Experiment gives Zn3(PO4)2 (C2/c) a density of 3.83 g/cm³ (monoclinic).
Q: What does HSE06 hybrid DFT give for alpha-zinc phosphate (C2/c)?
A: The calculated least direct gap is 5.52 eV, the density is 3.69 g/cm³ and the energy above competing phases is -41 meV/atom.

Task: estimate the HSE06 hybrid DFT result for SrNiN (Pnma).
Answer: calculated least direct gap 1.05 eV

Q: What does HSE06 hybrid DFT give for LiBiSeS (R3m)?
A: The calculated least direct gap is 1.81 eV, the calculated band gap with spin-orbit coupling is 1.04 eV and the calculated least direct gap with spin-orbit coupling is 1.06 eV.

Experiment gives BeO (wurtzite, P63mc) a band gap of 10.59 eV.
Task: estimate the HSE06 hybrid DFT result for BeO (beryllium oxide) (P6_3mc).
Answer: calculated least direct gap 9.55 eV

Task: estimate the HSE06 hybrid DFT result for Ga7Te10 (R32).
Answer: calculated least direct gap 1.62 eV and calculated band gap with spin-orbit coupling 1.45 eV

Task: estimate the r2SCAN+rVV10 result for KCaSbCl6 (P312).
Answer: calculated least direct gap 3.79 eV and calculated band gap with spin-orbit coupling 3.47 eV

Task: estimate the HSE06 hybrid DFT result for Ag6AlF12 (R-3).
Answer: calculated least direct gap 0.12 eV

In experiments on LiEuPSe4 (Ama2), the band gap is 2.0 eV.
Task: estimate the HISS result for LiEuPSe4 (Ama2) (r2SCAN+rVV10 optimized structure).
Answer: calculated least direct gap 1.94 eV

Task: estimate the HSE06 hybrid DFT result for C13H16N4O7 (P-1).
Answer: calculated least direct gap 4.32 eV and calculated band gap with spin-orbit coupling 4.28 eV

Q: What does HSE06 hybrid DFT give for Rb2Sc2ZrS6 (C2/m)?
A: The calculated least direct gap is 3.09 eV and the calculated band gap with spin-orbit coupling is 2.44 eV.

Q: What does HSE06 hybrid DFT give for Sc2O2Te (P2_1/m)?
A: The calculated least direct gap is 2.47 eV.

Q: What does HSE06 hybrid DFT give for CsRhCdH6 (P312)?
A: The calculated least direct gap is 4.13 eV and the calculated band gap with spin-orbit coupling is 3.34 eV.

Task: estimate the HSE06 hybrid DFT result for KAg2HfF8 (P-1).
Answer: calculated least direct gap 1.24 eV and calculated band gap with spin-orbit coupling 1.23 eV

Task: estimate the HSE06 hybrid DFT result for Mn(VO)2(PO4)2·4H2O (I4/m).
Answer: calculated least direct gap 3.78 eV

Q: What does HSE06 hybrid DFT give for BaCu2SnTe4 (I222)?
A: The calculated least direct gap is 0.54 eV, the calculated band gap with spin-orbit coupling is 0.59 eV and the calculated least direct gap with spin-orbit coupling is 0.59 eV.

Q: What does r2SCAN meta-GGA give for LaAuSc2Te6 (Cmc21)?
A: The calculated least direct gap is 0.75 eV.

Q: What does GW (G0W0@r2SCAN) give for ZnNiO2 (R-3m)?
A: The calculated least direct gap is 2.95 eV, the calculated band gap with spin-orbit coupling is 2.95 eV, the quasiparticle weight at valence top is 0.73 and the quasiparticle weight at conduction bottom is 0.81.

Task: estimate the HSE06 hybrid DFT result for FeAsP (Pmn2_1).
Answer: calculated least direct gap 1.89 eV and calculated band gap with spin-orbit coupling 1.39 eV

Task: estimate the HSE06 hybrid DFT result for Mn8O13F3 (Pm).
Answer: calculated least direct gap 0.85 eV

Task: estimate the r2SCAN+U+rVV10 result for MgMnCl6 (C2).
Answer: calculated least direct gap 1.40 eV

Q: What does r2SCAN+U give for Ba2CeNiO5 (Cmc2_1)?
A: The calculated least direct gap is 1.73 eV.

Q: What does HSE06 hybrid DFT give for CaLu2ZrN4 (Fmm2)?
A: The calculated least direct gap is 1.55 eV and the calculated band gap with spin-orbit coupling is 1.51 eV.

Task: estimate the HSE06 hybrid DFT result for K2MgSnS4 (I-4).
Answer: calculated least direct gap 3.58 eV, calculated band gap with spin-orbit coupling 3.57 eV and calculated least direct gap with spin-orbit coupling 3.57 eV

Q: What does HSE06 hybrid DFT give for In2F3 (P-1)?
A: The calculated least direct gap is 1.46 eV and the calculated band gap with spin-orbit coupling is 0.77 eV.

Task: estimate the HSE06 hybrid DFT result for Rb2USe2Br2 (I4/mmm).
Answer: calculated least direct gap 1.95 eV

Task: estimate the HSE06 hybrid DFT result for Ca2OSe (P4/nmm).
Answer: calculated least direct gap 3.52 eV and calculated band gap with spin-orbit coupling 3.45 eV

Task: estimate the HSE06 hybrid DFT result for AuInO2 (R-3m).
Answer: calculated least direct gap 2.52 eV and calculated band gap with spin-orbit coupling 0.96 eV

In experiments on FeO (Fm-3m), the density is 5.6 g/cm³ (293 K).
Task: estimate the HSE06 hybrid DFT result for FeO (iron(II) oxide) (P4_2/mmc).
Answer: calculated least direct gap 1.79 eV and density 4.93 g/cm³

Q: What does r2SCAN+rVV10 give for C2H8N10O2 (P21/c)?
A: The calculated least direct gap is 3.64 eV.

Task: estimate the r2SCAN+U result for NaPb2Mn2V3O12 (I41/acd).
Answer: calculated least direct gap 2.43 eV

Q: What does HSE06 hybrid DFT give for CuCrGeS4 (Imma)?
A: The calculated least direct gap is 0.78 eV.

Task: estimate the r2SCAN meta-GGA result for TlBaSrYCu2O7 (Pm).
Answer: calculated least direct gap 0.90 eV and calculated band gap with spin-orbit coupling 0.30 eV